Simulation summary

formula  symmetry  observed  method  calculated band gap [eV]
rhombohedral Br6 Ga1 In2 Np1  R3  -  r2SCAN+rVV10  1.86
monoclinic (H3O)(H2)Cl·2H2O  Cc  -  hybrid DFT (HSE06)  7.63
hexagonal La3 N1 Sn1  P63/mmc  -  r2SCAN+rVV10  0.00
K3NaAg4(NO3)4F4  P1  -  GW (G₀W₀@r2SCAN)  5.17
monoclinic Al1 Au1 S2  P2/c  -  hybrid DFT (HSE06)  1.29
LiF  Pnma  LiF (Fm-3m): band gap = 13.7 eV (single crystal, optical absorption)  hybrid DFT (HSE06)  9.87
alpha-UO3  P-3m1  UO3 (P-3m1): band gap = 2.26 eV (film, UV-vis spectroscopy)  G0W0 with spin-orbit coupling  3.13
trigonal NaCmF4  P3  -  hybrid DFT (HSE06)  7.39